Simulation summary

Q: What does MACE-MPA-0 (machine-learned potential) give for BCuHgSe<sub>4</sub>Zn [C2]?
A: The atomic volume is 22 Å³/atom.

Task: estimate the r2SCAN meta-GGA result for ordered In$_{0.5}$Ga$_{0.25}$Al$_{0.25}$P [Pm] (-1% uniaxial deformation along [010]).
Answer: atomic volume 23 Å³/atom

Q: What does r2SCAN+rVV10 give for GeN<sub>2</sub>SSi [R-3m]?
A: The atomic volume is 13 Å³/atom.

Task: estimate the r2SCAN+rVV10 result for MnRb<sub>2</sub>Se<sub>4</sub>Si [Fddd].
Answer: atomic volume 31 Å³/atom

Q: What does r2SCAN meta-GGA give for Sc3Au4Si2 [C2/m]?
A: The atomic volume is 18 Å³/atom.

Task: estimate the r2SCAN meta-GGA result for AgAsSe<sub>2</sub> [R-3m].
Answer: atomic volume 21 Å³/atom
In the lab, it shows a volume of 22.54 Å³/atom (diffraction).

Task: estimate the vdW-DF3-opt2 result for C<sub>10</sub>H<sub>8</sub> [P2<sub>1</sub>/c].
Answer: atomic volume 9 Å³/atom
When it is measured, the volume is 10.22 Å³/atom (173 K, diffraction).

Task: estimate the r2SCAN meta-GGA result for RhPt2Al4 [R-3m].
Answer: atomic volume 15 Å³/atom

Task: estimate the r2SCAN meta-GGA result for LaPtZnGe2 [P4/nmm].
Answer: atomic volume 20 Å³/atom

Task: estimate the r2SCAN meta-GGA result for YSn4Ta3O13 [P1].
Answer: atomic volume 15 Å³/atom

Task: estimate the r2SCAN meta-GGA result for CoLaSrY<sub>2</sub> [P4/mmm].
Answer: atomic volume 33 Å³/atom

Q: What does r2SCAN meta-GGA give for InSrZn [P-6m2]?
A: The atomic volume is 27 Å³/atom.